DFT results

At the DFT-PBEsol level, antifluorite lithium selenide [Fm-3m] shows a K0 of 35 GPa.
In the lab, LaGaO3 (Pnma) shows a bulk modulus of 172 GPa (isothermal equation of state from diffraction to 2.2 GPa). At the DFT-r2SCAN level, cubic lanthanum gallate shows a K0 of 200 GPa.